Simulation summary

Task: estimate the r2SCAN result for hexagonal Gd7Rh3 [#186].
Answer: site moments (Rh) -0.14 μB

Q: What does PBEsol give for InLaGe2O7 [C2/m]?
A: The median energy of the optical transitions is 8.955 eV.

Task: estimate the r2SCAN+U result for Fe2B2O5 [P1].
Answer: energy above hull 65 meV/atom and density 3.75 g/cm³

Task: estimate the r2SCAN result for monoclinic aluminum arsenate [#4].
Answer: volume 16.4 Å³/atom
When AlAsO4 (P3121) is measured, the volume is 13.63 Å³/atom (293 K, diffraction).